DFT results

Calculations on BaSr2GeO in P4/mmm with r2SCAN+rVV10 yield a convex hull distance ΔE_hull of 63 meV per atom, a cohesive energy of 4.17 eV atom⁻¹, a density of states at the Fermi energy of 0.015 per eV per atom, a bare Sommerfeld coefficient of 0.15 mJ/(mol K²) and a ρ of 4.90 g cm⁻³.
With r²SCAN, we obtain for La2MgSn2 in P4/mbm a convex hull distance ΔE_hull of 0.0 meV per atom, a cohesive energy of 4.02 eV atom⁻¹, a density of states at the Fermi energy of 0.43 per eV per atom, a bare Sommerfeld coefficient of 5.05 mJ/(mol K²), a ρ of 5.90 g cm⁻³ and an E_form (SOC) of -0.801 eV atom⁻¹.
With r²SCAN, we obtain for Au₂PdAl in Fmmm, #69 a convex hull distance ΔE_hull of 36 meV per atom, a cohesive energy of 4.06 eV atom⁻¹, a density of states at the Fermi energy of 0.29 per eV per atom, a bare Sommerfeld coefficient of 2.76 mJ/(mol K²), a ρ of 13.66 g cm⁻³ and an E_form (SOC) of -0.442 eV atom⁻¹.
Calculations on Sr₂Pt₃CuGa₄ in P-4m2, #115 with r²SCAN yield a convex hull distance ΔE_hull of 3 meV per atom, a cohesive energy of 4.39 eV atom⁻¹, a density of states at the Fermi energy of 0.44 per eV per atom, a bare Sommerfeld coefficient of 10.5 mJ/(mol K²), a ρ of 9.34 g cm⁻³ and an E_form (SOC) of -0.780 eV atom⁻¹.
With PBEsol+DMFT, we obtain for NbSi₃C₄ in R3m, #160 an electronic heat capacity coefficient of 9.152 mJ/(mol K²).
With r²SCAN, we obtain for chalcopyrite TlCuS2 in I-42d an entropy of lattice vibrations at 50 K of 24.8 J/(mol K), an entropy of lattice vibrations at 100 K of 58.0 J/(mol K), an entropy of lattice vibrations at 200 K of 110.4 J/(mol K), an entropy of lattice vibrations at 298 K of 146.4 J/(mol K), an entropy of lattice vibrations at 600 K of 213.6 J/(mol K) and an entropy of lattice vibrations at 1000 K of 264.0 J/(mol K). In experiments on it, the standard entropy is 172.7 J/(mol K) (298 K, EMF).
Calculations on C₂CuN₂Se₂ in C2/m, #12 with PBEsol+DMFT yield an electronic heat capacity coefficient of 7.966 mJ/(mol K²).
Calculations on Gd₃Cu₂Ge₄ in C2/m, #12 with r²SCAN yield a convex hull distance ΔE_hull of 0.0 meV per atom, a cohesive energy of 4.67 eV atom⁻¹, a density of states at the Fermi energy of 0.29 per eV per atom, a bare Sommerfeld coefficient of 6.03 mJ/(mol K²) and a ρ of 8.16 g cm⁻³.
Calculations on V₂MnIr₂CuGa₂ in P-4m2, #115 with r²SCAN yield a convex hull distance ΔE_hull of 74 meV per atom, a cohesive energy of 4.93 eV atom⁻¹, a density of states at the Fermi energy of 0.36 per eV per atom, a bare Sommerfeld coefficient of 6.80 mJ/(mol K²), a ρ of 11.47 g cm⁻³ and an E_form (SOC) of -0.374 eV atom⁻¹.
With r2SCAN+rVV10, we obtain for Y₂TeS₂ in Immm, #71 a constant-volume heat capacity at 50 K of 38.5 J/(mol K), a constant-volume heat capacity at 100 K of 77.5 J/(mol K), a constant-volume heat capacity at 200 K of 108.0 J/(mol K), a constant-volume heat capacity at 298 K of 116.5 J/(mol K), a constant-volume heat capacity at 600 K of 122.5 J/(mol K) and a constant-volume heat capacity at 1000 K of 124.0 J/(mol K).
With r²SCAN, we obtain for C14 Laves phase YRe₂ a convex hull distance ΔE_hull of 0.0 meV per atom, a cohesive energy of 6.63 eV atom⁻¹, a density of states at the Fermi energy of 0.71 per eV per atom, a bare Sommerfeld coefficient of 5.01 mJ/(mol K²), a ρ of 13.75 g cm⁻³ and an E_form (SOC) of -0.233 eV atom⁻¹. Measurements on YRe2 (P63/mmc) find a formation enthalpy of -32.45 kcal/mol (298 K).
Calculations on ScYN2 in P4/nmm with r²SCAN yield a lowest zone-center optical phonon frequency (negative if imaginary) of 137.2 cm-1, a coefficient of linear expansion at room temperature averaged over the three principal axes of 8.814 ppm/K, a linear thermal expansion coefficient perpendicular to the c axis at room temperature of 8.464 ppm/K, a c-axis coefficient of thermal expansion (CTE) at room temperature of 9.515 ppm/K, a Grüneisen parameter at room temperature of 1.912 and a Cp(300 K) of 81.08 J/(mol K).